DFT results

zinc blende aluminium arsenide (+4.5% uniaxial deformation along [001]) was studied in GW (G₀W₀@PBE), where its computed Eg (direct) equals 2.675 eV. Experimentally, unstrained AlAs (zincblende, F-43m) has a smallest direct gap of 3.1 eV (low temperature). Within DFT (PBE), tetragonal Pt2CdZn intermetallic (P4/mmm) is found to have a V/N of 16 Å3/atom. In experiments on it, the volume is 15.22 Å³/atom (diffraction). Within r2SCAN+rVV10, InSnBr3 (R3c) is found to have a static dielectric constant ε0 of 27. Within r2SCAN meta-GGA, monoclinic B4C (tetraboron carbide) (Cm) is found to have a calculated density of 2.54 g/cm3, an energy above the convex hull of competing phases of -42 meV/atom and a cohesive energy per atom of 6.60 eV per atom. In experiments on B4C (R-3m), the density is 2.52 g/cm³ (pore-free). In experiments on B4C (rhombohedral, R-3m), the cohesive energy is 6.36 eV per atom (atomization energy from thermochemical data at 298 K). Within r2SCAN+rVV10, rhombohedral O6P2Ti (R-3) is found to have a computed minimum direct energy gap of 2.81 eV. Ni2BeZn2 (I4/mmm) was studied in r2SCAN meta-GGA, where its intrinsic resistivity at 300 K equals 6 μΩ cm. trigonal magnesium thorium nitride MgThN2 (P3m1) was studied in r2SCAN+rVV10, where its net magnetic moment μ equals 0.0 Bohr magnetons per atom. zinc blende gallium monoarsenide (biaxial ε∥ = -1%, (001) plane) was studied in DFT (PBEsol), where its polycrystalline transverse sound velocity equals 2.847 km s⁻¹ and its Debye temperature from elastic constants equals 333.7 K. Experiment gives unstrained GaAs (F-43m) a transverse speed of sound of 3.35 km/s (single crystal, 300 K, piezoelectrically active shear mode). Experiment gives unstrained GaAs (zincblende, F-43m) a Debye temperature of 340 K. orthorhombic GeTe (germanium(II) telluride) (Pmc21) was studied in r2SCAN+rVV10, where its computed Kane energy EP of the lowest direct interband transition equals 5.73 eV and its computed absorption onset relative to the band gap equals 0.19 eV. tetragonal thallium strontium cobalt oxide Tl2Sr2CoO7 (P-421m) was studied in r2SCAN meta-GGA, where its net magnetic moment μ equals 0.0 Bohr magnetons per atom. Within DD-r2SCANH with spin-orbit coupling, LiAgAs2Te4 (C2/m) is found to have a computed energy gap of 0.7 eV. rhombohedral Y2C (yttrium hypocarbide) (R-3m) (+1.5% uniaxial deformation along [0001]) was studied in PET-OMat-S (machine-learned potential), where its lowest optical-branch frequency at the BZ center (negative for an imaginary mode) equals 129.1 cm⁻¹. Within r2SCAN meta-GGA, NaPbSn (P-6m2) is found to have a V/N of 28 Å3/atom. rhombohedral GeMgO2 (R-3m) was studied in DFT (PBEsol), where its V/N equals 11 Å3/atom. Within r2SCAN meta-GGA, ScP3O8F2 (P1) is found to have a static dielectric constant ε0 of 5. tetragonal rubidium manganese chloride Rb2MnCl5 (P4/nmm) (double counting: following, kelvin: 600) was studied in PBEsol+DMFT at 600 K, paramagnetic, where its paramagnetic DFT+DMFT gap equals 1.3 eV, its largest screened local moment along one axis from paramagnetic DMFT equals 4.0 μ_B and its largest single-axis instantaneous local moment from dynamical mean-field theory equals 4.12 μ_B. monoclinic B2NP (Cm) was studied in GFN1-xTB (tight binding), where its directionally averaged hole effective mass (harmonic mean) equals 0.714 m0, its polycrystalline shear modulus in the Voigt-Reuss-Hill approximation equals 179.4 GPa, its Young's modulus E in the Hill approximation equals 427.6 GPa, its max. Γ phonon freq. (computed cell) equals 942.6 cm⁻¹, its formation energy referenced to the P63mc phases of BN and BP equals 473.1 meV/atom and its VRH Poisson's ratio equals 0.192. Cu3InI6 (P-31m) was studied in r2SCAN+rVV10, where its calculated density equals 5.70 g/cm3, its energy above the convex hull of competing phases equals 9 meV/atom and its cohesive energy per atom equals 2.73 eV per atom. Within r2SCAN hyperfine tensor with core polarisation, NV⁻ in diamond with side Si at (−1.4, +0.4, +1)% strain is found to have an isotropic ¹³C hyperfine coupling constant A_iso at C1 of 155 MHz. Within DFT (PBE), trigonal cesium indium tin sulfide CsInSn2S6 (P-31m) is found to have a net magnetic moment μ of 0.0 Bohr magnetons per atom. hexagonal potassium thallium chromium selenide K3Tl3Cr2Se6 (P-62m) was studied in DFT (PBE), where its enthalpy of formation equals -0.7 eV per atom. Within DFT (PBE), cubic TiAuSn intermetallic (F-43m) is found to have a calculated density of 9.28 g/cm3, an energy above the convex hull of competing phases of 142 meV/atom, a cohesive energy per atom of 4.05 eV per atom and an electronic DOS g(EF) of 1.99 per eV per atom. Within RPBE, the (010) face of orthorhombic Ni3B (trinickel boride) (Pnma) is found to have a non-dissociative CO adsorption energy with the RPBE functional of -1.67 eV. Within HSE06 hybrid DFT, NaHSe (R3m) is found to have a computed energy gap of 3.6 eV.